Calculated properties

formula  space group  case  theory  remark  result  experiment
Ti3Au4  I4/mmm, #139  -  PBEsol+DMFT  -  maximum dynamically screened moment of a d shell in the paramagnetic state 0.464 μ_B; largest equal-time local magnetic moment of any d shell 1.699 μ_B  -
K2AcRhO5  Immm, #71  -  r²SCAN  -  number of electrons in occupied 5f states per Ac atom 0.4; Ac 5f-band center vs. E_F (occupied states) -2.58 eV; number of electrons in occupied 2p states per O atom 4.9; O 2p-band center vs. E_F (occupied states) -2.55 eV  -
PdPaI6  C2/m, #12  -  r2SCAN+rVV10  -  average volume per atom 38.6 Å³ per atom  -
GaNbO4  C2/m, #12  (001) in-plane biaxial strain of -0.75%  r²SCAN  -  calculated E_g 4.06 eV  -
Ti2Mo2C3  C2/m, #12  -  r²SCAN  -  average volume per atom 11.3 Å³ per atom  -
Y6Ir2Te3Se  C2/m, #12  -  r2SCAN+rVV10  -  average QTAIM atomic volume of Y 16.1 Å³; average QTAIM atomic volume of Ir 34.9 Å³; average QTAIM atomic volume of Te 40.4 Å³; average QTAIM atomic volume of Se 32.6 Å³  -
CrNi5Sb  P4/mmm, #123  -  r²SCAN  -  orbital-resolved DOS at E_F for Cr 3d (eV⁻¹ per Cr atom) 0.95; orbital-resolved DOS at E_F for Ni 3d (eV⁻¹ per Ni atom) 0.44; orbital-resolved DOS at E_F for Sb 5s (eV⁻¹ per Sb atom) 0.067; orbital-resolved DOS at E_F for Sb 5p (eV⁻¹ per Sb atom) 0.15  -
Sc8Fe3RuPd4  I4/mmm, #139  at a pressure of 3 GPa  r²SCAN  -  unit cell dimension a 6.382 Å; c 12.70 Å; crystal density 6.767 g/cm3; mean nearest-neighbour distance 2.720 Å; shortest Sc–X distance (X in the first shell) 2.683 Å; longest Sc–X distance (X = first-shell neighbor) 3.383 Å  -
CaCoNiGe2  I-4m2  (100) surface, 4.0 Å film  r2SCAN+rVV10  -  calculated E_g 0.00 eV  -
C6H3KN2O4  Cc, #9  holes  HSE06 with spin–orbit coupling  The holes are so heavy that they may hop rather than move in bands, which the calculation assumes  thermoelectric power at 600 K and a carrier density of 1e+18 cm⁻³ 784 uV/K; thermoelectric power at 600 K and a carrier density of 1e+19 cm⁻³ 585 uV/K; thermoelectric power at 600 K and a carrier density of 1e+20 cm⁻³ 387 uV/K; thermoelectric power at 600 K and a carrier density of 1e+21 cm⁻³ 185 uV/K  -
Ce3(BO3)2Cl3  P63/m, #176  -  r2SCAN+U  -  electric field gradient V_zz at B 2.67 ×10²¹ V/m²; (V_xx − V_yy)/V_zz at the B site 0.00; B NQCC (absolute value) 2.62 MHz; highest-frequency B NQR line 1.31 MHz; electric field gradient V_zz at O -4.76 ×10²¹ V/m²; (V_xx − V_yy)/V_zz at the O site 0.96  -
ordered GaSb0.5P0.5  I-42d, #122  Sb vacancy defect (Vac_Sb)  r2SCAN with HSE06 band edges  further charges may be stable  (+/−) thermodynamic transition level above the valence band edge 0.67 eV; (+/−) thermodynamic transition level below the conduction band edge 0.93 eV; (−/3−) thermodynamic transition level above the valence band edge 1.21 eV; (−/3−) thermodynamic transition level below the conduction band edge 0.39 eV  -
PtRhNiAl3  P4mm, #99  ε_[110] = -2.4%, uniaxial  GGA-PBEsol  -  average volume per atom 13.0 Å³ per atom  -
Lu2Hf3Ta2O14  C2/m  -  r²SCAN  -  total magnetic moment per atom 0.00 μB per atom  -
TiCoNiSi  F-43m, #216  -  r²SCAN  -  bare plasma frequency ω_pl 1.16 eV; root-mean-square Fermi velocity 1.27 ×10⁵ m/s; electrical resistivity times electron MFP 56.3 ×10⁻¹⁶ Ω m²  -
WAlO4  C2/m  -  HSE  -  average volume per atom 9.8 Å³ per atom  volume = 9.78 Å³/atom (diffraction)
LaRh6GeSi3  P-6m2, #187  -  r²SCAN  -  average QTAIM atomic volume of La 19.0 Å³; average QTAIM atomic volume of Rh 16.6 Å³; average QTAIM atomic volume of Ge 11.4 Å³; average QTAIM atomic volume of Si 11.8 Å³  -
Mg2RuRhAs2  Ibam, #72  -  r²SCAN  -  DOS at the Fermi level 0.43 per eV per atom  -
ScPtCu2  I4/mmm  -  r²SCAN  -  average volume per atom 14.4 Å³ per atom  -
ZrCuZnSn  Pmmm, #47  -  r²SCAN  -  bare plasma frequency ω_pl 4.76 eV; root-mean-square Fermi velocity 6.73 ×10⁵ m/s; electrical resistivity times electron MFP 15.6 ×10⁻¹⁶ Ω m²; min. plasma freq. 4.55 eV; maximum plasma frequency 5.00 eV; resistivity scaling figure of merit ρλ for the best axis 13.8 ×10⁻¹⁶ Ω m²  -
ScZrBi  P4/nmm, #129  -  PBEsol with spin–orbit coupling  -  (1/ρ)(dρ/dT) at 300 K 0.35 % per K; electrical resistivity at 77 K 9.0 uOhm cm; resistivity of a 8 nm nanowire along the most favorable of the three axes at 300 K 52 uOhm cm; electronic mean free path λ at T = 300 K weighted by contribution to the current 3.3 nm; transport relaxation time τ_tr (Drude model, 300 K) 8.6 fs; Wiedemann–Franz electronic thermal conductivity at 300 K 14 W m-1 K-1  -
HoAgPb  P63mc, #186  electrons  r2SCAN with spin–orbit coupling  The undoped crystal's own electrons and holes change the coefficient by 10 μV/K or more up to 10²¹ per cm³ at 300 K, up to 10²¹ at 600 K and up to 10²¹ at 900 K, and the second set's often at heavier doping and lower temperature too. Those values hang on the overlap, and on giving electrons and holes the same relaxation time. r2SCAN can close a real gap  thermoelectric power at 600 K and a carrier density of 1e+18 cm⁻³ -28 uV/K; thermoelectric power at 600 K and a carrier density of 1e+19 cm⁻³ -28 uV/K; thermoelectric power at 600 K and a carrier density of 1e+20 cm⁻³ -28 uV/K; thermoelectric power at 600 K and a carrier density of 1e+21 cm⁻³ -30 uV/K  -
BaYAgS3  Cmcm, #63  -  r²SCAN  -  closest Ag–S contact distance 2.50 Å; closest Y–S contact distance 2.79 Å; closest Ba–S contact distance 3.12 Å  -
C5P4  R3c, #161  -  HSE06+D3(BJ)  -  lowest zone-center optical phonon frequency (negative if imaginary) 35.70 cm-1  -
BaTiF6(10-10) with a BiOF(001) overlayer  -  -  r2SCAN+rVV10 with HSE06 band edges  -  VBO (BiOF relative to BaTiF6) 2.91 eV; CBO (BiOF relative to BaTiF6) 0.478 eV  -
β-Si3N4  -  B-B pair (B_Si–B_Si)  HSE  the host may rearrange around B_Si–B_Si(0)  net spin moment at charge 0 0 μ_B  -
ZnC2O4  P21/c  F on O's site, site 4e at 0.2 0.2 0.82, in the growth that favours it most  r2SCAN with HSE06 band edges  further charges may be stable  formation energy in the +1 charge state with the Fermi level at the valence band maximum -0.82 eV; formation energy in the 0 charge state with the Fermi level at the valence band maximum 2.42 eV; formation energy in the -1 charge state with the Fermi level at the valence band maximum 6.51 eV  -
BiAuOTe  P4/nmm, #129  -  r²SCAN  -  (V_xx − V_yy)/V_zz at the Bi site 0.00; electric field gradient V_zz at O -1.59 ×10²¹ V/m²; (V_xx − V_yy)/V_zz at the O site 0.00  -
Nd2(C2O4)3·6H2O  P-1, #2  -  r2SCAN+rVV10  4f levels left out  ΔE_hull 30 meV/atom; crystal density 2.88 g/cm3  -
Pd4Cu3Zn  I4/mmm, #139  -  r²SCAN  -  unscreened Drude plasma energy 5.72 eV; −ε_1/ε_2 at 633 nm 0.39; fraction of incident sunlight absorbed by an opaque specimen 37 %; luminous transmittance of a 10 nm thick film 25 %; width of the energy range where the principal components of Re ε differ in sign 0.00 eV; mean interband ε″ (800–2500 nm) 24  -
ZrCo6Si6  P6/mmm, #191  -  r²SCAN  -  incompressibility K 216 GPa  -
BaSrAgZn  F-43m, #216  -  r²SCAN  -  average volume per atom 31.9 Å³ per atom  -